DFT results

At the MACE-MPA-0 (machine-learned potential) level, rhombohedral InAgAuPd [#166] shows a lowest zone-centre optic mode frequency (negative when imaginary) of 35.57 cm-1.

According to GGA-PBEsol, tetragonal NbTi2C2N [#107] has a lowest zone-centre optic mode frequency (negative when imaginary) of 210.2 cm-1, a phonon resistivity ρ_ph perpendicular to c at room temperature of 19.62 μΩ cm, a phonon-limited electrical resistivity ρ_c at room temperature of 19.72 μΩ cm, an electron-phonon coupling constant λ of 0.633 and a conduction-electron mean free path at room temperature of 4.797 nm.

According to GFN1-xTB (tight binding), tetragonal GaAl2As3 [#119] (+3% biaxial strain parallel to (110), zero out-of-plane strain) has a lowest zone-centre optic mode frequency (negative when imaginary) of 63.46 cm-1.

According to PET-OMAD-S+D3(BJ) (machine-learned potential), rhombohedral AlInO3 [#160] has a lowest zone-centre optic mode frequency (negative when imaginary) of 183.4 cm-1, a direction-averaged lattice contribution to the thermal conductivity at room temperature of 30.23 W m-1 K-1, a phonon thermal conductivity κ_ph in the plane normal to c at room temperature of 32.40 W m-1 K-1, a κ_L along the c axis at room temperature of 25.90 W m-1 K-1 and an average lattice thermal conductivity of the isotopically pure crystal at room temperature of 30.29 W m-1 K-1.

At the GGA-PBE level, xenotime YPO4 [#141] shows a lowest zone-centre optic mode frequency (negative when imaginary) of 119.8 cm-1.

At the GGA-PBEsol level, kotulskite (PdTe) [#194] (2 GPa) shows a lowest zone-centre optic mode frequency (negative when imaginary) of 82.11 cm-1, a phonon resistivity ρ_ph perpendicular to c at room temperature of 24.41 μΩ cm, a phonon-limited electrical resistivity ρ_c at room temperature of 16.08 μΩ cm and a conduction-electron mean free path at room temperature of 5.774 nm. Experimentally, PdTe (NiAs-type hexagonal, P63/mmc) at ambient pressure has a resistivity of 61.7 μΩ cm (single crystal, 300 K, four-probe resistivity).

At the PET-OMat-S (machine-learned potential) level, orthorhombic NbTaZrN3 [#38] shows a lowest zone-centre optic mode frequency (negative when imaginary) of 128.1 cm-1.

According to optB88-vdW, cubic SnPdMgLi [#216] has a lowest zone-centre optic mode frequency (negative when imaginary) of 121.4 cm-1.